{"compound": "orthorhombic Ga6 Hf3 V2", "space_group": "Pmmn, orthorhombic", "method": "DFT (r2SCAN)", "hull distance [meV per atom]": 6, "cohesive energy (E_coh) [eV per atom]": 4.63, "electronic density of states at the Fermi level N(E_F) [per eV per atom]": 0.41, "unenhanced Sommerfeld coefficient γ [mJ/(mol K²)]": 10.7, "theoretical density [g cm⁻³]": 9.54, "energy of formation including the spin-orbit interaction [eV per atom]": -0.494}
{"compound": "NiAlSi", "space_group": "Pnma", "method": "DFT (r2SCAN)", "hull distance [meV per atom]": 29, "cohesive energy (E_coh) [eV per atom]": 4.80, "electronic density of states at the Fermi level N(E_F) [per eV per atom]": 0.30, "unenhanced Sommerfeld coefficient γ [mJ/(mol K²)]": 2.13, "theoretical density [g cm⁻³]": 4.58}
{"compound": "orthorhombic Al3 Hf1 Ru4", "space_group": "Pmmm, orthorhombic", "method": "DFT (r2SCAN)", "hull distance [meV per atom]": 18, "cohesive energy (E_coh) [eV per atom]": 6.03, "electronic density of states at the Fermi level N(E_F) [per eV per atom]": 0.73, "unenhanced Sommerfeld coefficient γ [mJ/(mol K²)]": 13.76, "theoretical density [g cm⁻³]": 9.69, "energy of formation including the spin-orbit interaction [eV per atom]": -0.743}
{"compound": "monoclinic Ga4 Hf2 Ti3", "space_group": "P21/c, monoclinic", "method": "DFT (r2SCAN)", "hull distance [meV per atom]": 0.0, "cohesive energy (E_coh) [eV per atom]": 4.80, "electronic density of states at the Fermi level N(E_F) [per eV per atom]": 0.56, "unenhanced Sommerfeld coefficient γ [mJ/(mol K²)]": 11.79, "theoretical density [g cm⁻³]": 8.32, "energy of formation including the spin-orbit interaction [eV per atom]": -0.562}
{"compound": "tetragonal ordered CoPdGe0.5Si0.5", "space_group": "P4mm, tetragonal", "method": "PBEsol+DMFT", "Sommerfeld coefficient γ [mJ/(mol K²)]": 16.140}
{"compound": "β-SeO2", "space_group": "Pmc21", "observed": "SeO2 (tetragonal, P42/mbc): standard entropy = 66.7 J/(mol K) (298 K)", "method": "r²SCAN+rVV10", "vibrational contribution to the entropy at 50 K [J/(mol K)]": 7.8, "vibrational contribution to the entropy at 100 K [J/(mol K)]": 21.6, "vibrational contribution to the entropy at 200 K [J/(mol K)]": 47.7, "vibrational contribution to the entropy at 298 K [J/(mol K)]": 68.1, "vibrational contribution to the entropy at 600 K [J/(mol K)]": 112.5, "vibrational contribution to the entropy at 1000 K [J/(mol K)]": 148.5}
{"compound": "tetragonal ordered Ti2Ga0.5Al2.5", "space_group": "P4/m, tetragonal", "method": "DFT (r2SCAN)", "hull distance [meV per atom]": 12, "cohesive energy (E_coh) [eV per atom]": 4.42, "electronic density of states at the Fermi level N(E_F) [per eV per atom]": 0.57, "unenhanced Sommerfeld coefficient γ [mJ/(mol K²)]": 6.75, "theoretical density [g cm⁻³]": 4.18}
{"compound": "cubic Co7 Ni1", "space_group": "Fm-3m, cubic", "method": "PBEsol+DMFT", "Sommerfeld coefficient γ [mJ/(mol K²)]": 138.16}
{"compound": "trigonal Mn1 S2 Zn1", "space_group": "P3m1, trigonal", "method": "PET-OMat corrected by r²SCAN, by thermodynamic integration", "T_m (DFT-corrected potential) [K]": 1391, "heat of fusion by a potential corrected by DFT [kJ/mol]": 84.8, "solid-to-liquid volume change predicted by a DFT-corrected ML potential [%]": 5.4}
{"compound": "A15 W", "observed": "W (Im-3m): Grüneisen parameter = 1.62 (derived from expansion, compressibility and heat capacity), standard entropy = 32.6 J/(mol K) (298.15 K, evaluated compilation); W (bcc, Im-3m): heat capacity = 24.3 J/(mol K) (298.15 K); W (phase not stated): linear thermal expansion coefficient = 4.5 10⁻⁶/K (mean, mostly over 0-100 C)", "method": "DFT (r2SCAN)", "lowest optical-branch frequency at the BZ center (negative for an imaginary mode) [cm^-1]": 99.48, "linear CTE α_avg (300 K) [×10⁻⁶ K⁻¹]": 4.256, "Gruneisen gamma at 300 K": 1.649, "heat capacity at 300 K under constant pressure [J/(mol K)]": 24.13, "S(298.15 K) [J/(mol K)]": 33.69}
{"compound": "Zr4CoCu", "space_group": "P4/mcc", "method": "DFT (r2SCAN)", "hull distance [meV per atom]": 29, "cohesive energy (E_coh) [eV per atom]": 5.37, "electronic density of states at the Fermi level N(E_F) [per eV per atom]": 0.96, "unenhanced Sommerfeld coefficient γ [mJ/(mol K²)]": 13.56, "theoretical density [g cm⁻³]": 7.21}
{"compound": "SiCoGe", "space_group": "Pnma", "system": "+2% uniaxial strain along [010]", "method": "PBEsol+DMFT", "Sommerfeld coefficient γ [mJ/(mol K²)]": 5.697}
{"compound": "rock-salt ZrN", "observed": "linear thermal expansion coefficient = 7.24 10⁻⁶/K (293 to 1373 K, 4.4% porosity), heat capacity = 40.4 J/(mol K) (B1, 298 K), standard entropy = 9.29 cal/(mol K) (298 K, S298 - S0, without zero-point entropy)", "method": "PET-OMAD-S (machine-learned potential)", "linear CTE α_avg (300 K) [×10⁻⁶ K⁻¹]": 6.712, "Gruneisen gamma at 300 K": 1.751, "heat capacity at 300 K under constant pressure [J/(mol K)]": 39.56, "S(298.15 K) [J/(mol K)]": 38.16}
{"compound": "tetragonal Ag1 Al5 Se8", "space_group": "P-42m, tetragonal", "method": "r²SCAN+rVV10", "heat capacity C_v at 50 K [J/(mol K)]": 105, "heat capacity C_v at 100 K [J/(mol K)]": 197, "heat capacity C_v at 200 K [J/(mol K)]": 284, "heat capacity C_v at 298 K [J/(mol K)]": 316, "heat capacity C_v at 600 K [J/(mol K)]": 340, "heat capacity C_v at 1000 K [J/(mol K)]": 346}
{"compound": "USiSe", "space_group": "I4/mmm", "observed": "USiSe (tetragonal, P4/nmm): density = 8.98 g/cm³ (X-ray density)", "method": "DFT (r2SCAN)", "hull distance [meV per atom]": 83, "cohesive energy (E_coh) [eV per atom]": 5.22, "electronic density of states at the Fermi level N(E_F) [per eV per atom]": 0.71, "unenhanced Sommerfeld coefficient γ [mJ/(mol K²)]": 5.01, "theoretical density [g cm⁻³]": 8.79, "energy of formation including the spin-orbit interaction [eV per atom]": -1.016}
{"compound": "gamma′-TiNi3", "method": "PBEsol+DMFT", "Sommerfeld coefficient γ [mJ/(mol K²)]": 3.540}
{"compound": "orthorhombic Mg1 Pt2 Ti2", "space_group": "Immm, orthorhombic", "system": "in the MgSc2Pt2 lattice", "method": "PBEsol+DMFT", "Sommerfeld coefficient γ [mJ/(mol K²)]": 28.385}
{"compound": "orthorhombic ordered Sc0.75Ga0.25N", "space_group": "Pmmm, orthorhombic", "method": "DFT (r2SCAN)", "lowest optical-branch frequency at the BZ center (negative for an imaginary mode) [cm^-1]": 86.78, "linear CTE α_avg (300 K) [×10⁻⁶ K⁻¹]": 9.835, "Gruneisen gamma at 300 K": 2.192, "heat capacity at 300 K under constant pressure [J/(mol K)]": 39.02, "S(298.15 K) [J/(mol K)]": 34.56}
{"compound": "hexagonal Pt2 Rh1 Zn3 Zr3", "space_group": "P-62m, hexagonal", "method": "DFT (r2SCAN)", "hull distance [meV per atom]": 34, "cohesive energy (E_coh) [eV per atom]": 5.07, "electronic density of states at the Fermi level N(E_F) [per eV per atom]": 0.62, "unenhanced Sommerfeld coefficient γ [mJ/(mol K²)]": 13.14, "theoretical density [g cm⁻³]": 10.4, "energy of formation including the spin-orbit interaction [eV per atom]": -0.821}
{"compound": "antiperovskite Sr3NBi", "method": "PET-OMAD-S (machine-learned potential)", "linear CTE α_avg (300 K) [×10⁻⁶ K⁻¹]": 17.37, "Gruneisen gamma at 300 K": 1.724, "heat capacity at 300 K under constant pressure [J/(mol K)]": 121.25, "S(298.15 K) [J/(mol K)]": 203.90}
{"compound": "Nb3Pd", "space_group": "Pm-3n", "method": "DFT (PBEsol)", "lowest optical-branch frequency at the BZ center (negative for an imaginary mode) [cm^-1]": 82.77, "linear CTE α_avg (300 K) [×10⁻⁶ K⁻¹]": 6.553, "Gruneisen gamma at 300 K": 1.653, "heat capacity at 300 K under constant pressure [J/(mol K)]": 99.32, "S(298.15 K) [J/(mol K)]": 142.48}
{"compound": "Zn2Ga3Al", "space_group": "P21/m", "method": "DFT (r2SCAN)", "hull distance [meV per atom]": 70, "cohesive energy (E_coh) [eV per atom]": 2.44, "electronic density of states at the Fermi level N(E_F) [per eV per atom]": 0.22, "unenhanced Sommerfeld coefficient γ [mJ/(mol K²)]": 3.12, "theoretical density [g cm⁻³]": 5.63}
{"compound": "double perovskite Ba2MgWO6", "observed": "linear thermal expansion coefficient = 11.9 10⁻⁶/K (298 to 1473 K, high-temperature X-ray diffraction)", "method": "DFT (r2SCAN)", "lowest optical-branch frequency at the BZ center (negative for an imaginary mode) [cm^-1]": 122.9, "linear CTE α_avg (300 K) [×10⁻⁶ K⁻¹]": 9.861, "Gruneisen gamma at 300 K": 1.642, "heat capacity at 300 K under constant pressure [J/(mol K)]": 201.4, "S(298.15 K) [J/(mol K)]": 217.9}
{"compound": "orthorhombic Mn1 O8 Sb2 Sn1", "space_group": "Cmmm, orthorhombic", "method": "r²SCAN+U", "heat capacity C_v at 50 K [J/(mol K)]": 26, "heat capacity C_v at 100 K [J/(mol K)]": 85, "heat capacity C_v at 200 K [J/(mol K)]": 174, "heat capacity C_v at 298 K [J/(mol K)]": 223, "heat capacity C_v at 600 K [J/(mol K)]": 276, "heat capacity C_v at 1000 K [J/(mol K)]": 290}
{"compound": "orthorhombic Ga1 Mo5 Ta6", "space_group": "Immm, orthorhombic", "method": "DFT (r2SCAN)", "hull distance [meV per atom]": 34, "cohesive energy (E_coh) [eV per atom]": 6.76, "electronic density of states at the Fermi level N(E_F) [per eV per atom]": 0.57, "unenhanced Sommerfeld coefficient γ [mJ/(mol K²)]": 16.2, "theoretical density [g cm⁻³]": 13.6, "energy of formation including the spin-orbit interaction [eV per atom]": -0.207}
{"compound": "beta-Bi2Pd", "method": "DFT (PBEsol)", "S(298.15 K) [J/(mol K)]": 161.10}
{"compound": "Sr3MgGeN4", "space_group": "Pnna", "method": "DFT (r2SCAN)", "vibrational contribution to the entropy at 50 K [J/(mol K)]": 17.1, "vibrational contribution to the entropy at 100 K [J/(mol K)]": 60.3, "vibrational contribution to the entropy at 200 K [J/(mol K)]": 143.1, "vibrational contribution to the entropy at 298 K [J/(mol K)]": 210.6, "vibrational contribution to the entropy at 600 K [J/(mol K)]": 350.1, "vibrational contribution to the entropy at 1000 K [J/(mol K)]": 460.8}
{"compound": "orthorhombic In2 La5 Pt1", "space_group": "Pbam, orthorhombic", "method": "DFT (r2SCAN)", "hull distance [meV per atom]": 23, "cohesive energy (E_coh) [eV per atom]": 4.45, "electronic density of states at the Fermi level N(E_F) [per eV per atom]": 1.03, "unenhanced Sommerfeld coefficient γ [mJ/(mol K²)]": 19.52, "theoretical density [g cm⁻³]": 7.13, "energy of formation including the spin-orbit interaction [eV per atom]": -0.682}
{"compound": "ScZr9Al2", "space_group": "P4/mmm", "method": "DFT (r2SCAN)", "hull distance [meV per atom]": 39, "cohesive energy (E_coh) [eV per atom]": 5.37, "electronic density of states at the Fermi level N(E_F) [per eV per atom]": 1.04, "unenhanced Sommerfeld coefficient γ [mJ/(mol K²)]": 29.5, "theoretical density [g cm⁻³]": 5.83}
{"compound": "monoclinic Mg2 N2 Ni1", "space_group": "C2/m, monoclinic", "system": "(001) plane strained biaxially by -1.5%", "method": "PBEsol+DMFT", "Sommerfeld coefficient γ [mJ/(mol K²)]": 0.540}
{"compound": "Na2Li3IrO6", "space_group": "C2/m", "method": "DFT (r2SCAN)", "hull distance [meV per atom]": 47, "cohesive energy (E_coh) [eV per atom]": 4.11, "electronic density of states at the Fermi level N(E_F) [per eV per atom]": 0.34, "unenhanced Sommerfeld coefficient γ [mJ/(mol K²)]": 9.5, "theoretical density [g cm⁻³]": 4.81, "energy of formation including the spin-orbit interaction [eV per atom]": -1.535}
{"compound": "amorphous Zn0.8In0.2O1.1", "method": "r²SCAN+rVV10", "remark": "a learned potential made the glass", "S_vib(300 K) [k_B per atom]": 2.84, "zero-point energy [meV per atom]": 57.3}